| Crystal | Symmetry | Case | Functional | Remark | Result | measured |
|---|---|---|---|---|---|---|
| Ag6Au5Zn | C2/m | - | r2SCAN | - | 400–700 nm absorption cross section per volume of a sphere in water in the small-particle limit 40 μm²/μm³; 700–1350 nm absorption cross section per volume of a sphere in water in the small-particle limit 0.84 μm²/μm³ | - |
| YNbN2 | P63/mmc | - | r2SCAN | - | shear modulus μ 167 GPa; E 409 GPa | - |
| CsRhCdH6 | P312 | - | r2SCAN | - | calculated electronic band gap 2.75 eV | - |
| MgGa2Al | P4/mmm | - | r2SCAN | - | closest Ga–Al contact distance 2.89 Å; closest Mg–Ga contact distance 2.89 Å | - |
| Cd2Sc3AlO8 | R-3m | - | r2SCAN | - | hole effective mass (harmonic mean over directions) 0.950 m₀ | - |
| Zn11Sn3Ge4Sb2Te10 | I-4m2 | - | HSE06 | - | calculated min. direct gap 0.29 eV; calculated E_gap with SO coupling 0.20 eV | - |
| Sc3Ni7Al2 | R-3m | - | r2SCAN | - | C11 264 GPa; C12 91.7 GPa; C13 94.0 GPa; C33 281 GPa; C44 63.9 GPa; C14 12.5 GPa | - |
| Sn (100) in contact with zircon-type HfSiO4 (101) | - | - | r2SCAN+rVV10 | - | interface distance d_int 2.69 Å | - |
| GeO2 | Cm | - | HSE06 | - | calculated electronic band gap 3.05 eV | GeO2 (rutile, P42/mnm): band gap 4.68 eV (10 K, optical absorption) |
| TbMoB4 | Pbam | at 300 K | r2SCAN | - | frequency at which the normalised accumulated lattice thermal conductivity for 100 nm crystallites reaches 50% 112 cm^-1; frequency at which the normalised accumulated lattice thermal conductivity for 100 nm crystallites reaches 90% 381 cm^-1 | - |
| Sr2AuN | R3m | - | HSE06 | - | calculated min. direct gap 1.29 eV; calculated E_gap with SO coupling 1.09 eV; calculated direct band gap with SOC 1.20 eV | - |
| Bi6GaNb3O18 | P1 | - | r2SCAN | - | calculated direct band gap with SOC 2.92 eV | - |
| Ho2Zn17 | R-3m | - | r2SCAN | - | interband ε2 at 0.5 eV 93; interband ε2 at 0.75 eV 67; interband ε2 at 1 eV 43; interband ε2 at 1.25 eV 30; interband ε2 at 1.5 eV 28; interband ε2 at 2 eV 27 | - |
| NASICON-type KSn2(PO4)3 | - | valence-band holes | HSE06 + spin-orbit coupling | The holes are so heavy that they may hop rather than move in bands, which the calculation assumes | thermoelectric power at 900 K and a carrier density of 1e+18 cm⁻³ 871 μV/K; thermoelectric power at 900 K and a carrier density of 1e+19 cm⁻³ 672 μV/K; thermoelectric power at 900 K and a carrier density of 1e+20 cm⁻³ 474 μV/K; thermoelectric power at 900 K and a carrier density of 1e+21 cm⁻³ 277 μV/K | - |
| Tl2PdF3Br | Amm2 | +2.25% shear strain between [001] and [100] | vdW-DF-cx | - | E(ε) − E(0) 0.325 meV/atom; tangential stress 0.200 GPa | - |
| ordered Hf0.75Zr0.25Co | R-3m | - | r2SCAN | - | 400–700 nm absorption cross section per volume of a sphere in water in the small-particle limit 10 μm²/μm³; 700–1350 nm absorption cross section per volume of a sphere in water in the small-particle limit 7.8 μm²/μm³ | - |
| PbZrO3 | Amm2 | +1.5% shear strain between [100] and [010] | HSE06 | - | calculated electronic band gap 3.69 eV | - |
| Cu56Ca32B12 metallic glass | - | - | r2SCAN | a learned potential made the glass | mass density ρm 4.51 g/cc | - |
| In2Ga2S5Se | C2 | - | SevenNet-l3i5 (machine-learned potential) | - | lowest q = 0 optical phonon frequency ν_opt (minus sign if imaginary) 30.71 cm^-1 | - |
| ordered Mg0.5Zn0.5Sc | P4/mmm | (110) surface, 7.0 Å film | HISS | doubtful: it includes the strain energy of another functional's geometry | surface energy per unit area 1.30 J m⁻² | - |
| RbLiSe | P4/nmm | - | r2SCAN+rVV10 | - | Pugh's ductility index (B/G) 1.79; speed of longitudinal sound waves 3.50 km s⁻¹; shear-wave speed cs 1.98 km s⁻¹; Debye-averaged speed of sound 2.20 km s⁻¹; Debye temperature 221 K; amorphous limit of the lattice thermal conductivity 0.47 W/m-K | - |
| antiperovskite Ce3AlN | Pm-3m | - | r2SCAN | - | N 2p orbital occupancy per atom 3.8; occupied N 2p band center relative to the Fermi level -3.55 eV | - |
| Sr2Zn5Ge | Cmcm | - | r2SCAN | - | mean Bader effective charge QB of Sr 1.35 e; mean Bader effective charge QB of Zn -0.31 e; mean Bader effective charge QB of Ge -1.16 e | - |
| Nb5Te4 (110) with a Hf (10-11) overlayer | - | - | r2SCAN+rVV10 | - | interface separation energy 2.33 J m⁻²; shortest distance across the interface 2.88 Å; contact potential across the interface 0.25 eV | - |
| Sr3Rh2Sn7 | Cmmm | - | r2SCAN | - | reflectivity (450 nm) 48 %; reflectivity (550 nm) 49 %; reflectivity (633 nm) 52 %; reflectivity (650 nm) 53 % | - |
| ordered CdSe0.4Te0.6 | R3m | - | MACE-MPA-0+D3(BJ) (machine-learned potential) | - | lowest q = 0 optical phonon frequency ν_opt (minus sign if imaginary) 17.51 cm^-1 | - |
| Na2CeMgSe4 | P2/m | - | r2SCAN+rVV10 | - | ⟨V_Bader⟩(Na) 9.5 Å^3; ⟨V_Bader⟩(Ce) 19.1 Å^3; ⟨V_Bader⟩(Mg) 6.4 Å^3; ⟨V_Bader⟩(Se) 37.8 Å^3 | - |
| TbTe (100) with a RuO2 (110) overlayer | - | - | r2SCAN+rVV10 | - | interface separation energy 3.60 J m⁻²; shortest distance across the interface 2.19 Å; contact potential across the interface 2.18 eV | - |
| TlF | Pbcm | - | M05-2X | - | calculated electronic band gap 6.00 eV | - |
| ordered CdSe0.25S0.75 | R3m | - | r2SCAN | signs depend on the cell's orientation | nonlinear optical coefficient d33 22.5 pm/V; nonlinear optical coefficient d22 14.9 pm/V; nonlinear optical coefficient d31 -9.10 pm/V | - |
| Nb2Ru3In | P4/mmm | neutral niobium antisite on the indium site, 24-atom cell | r2SCAN | - | average outward breathing displacement of the defect's nearest neighbours -0.029 Å; maximum change in position of a host atom 0.061 Å | - |
| Ta5Si3N | P63/mcm | - | r2SCAN | - | interband ε2 at 3 eV 15; interband ε2 at 5 eV 11 | - |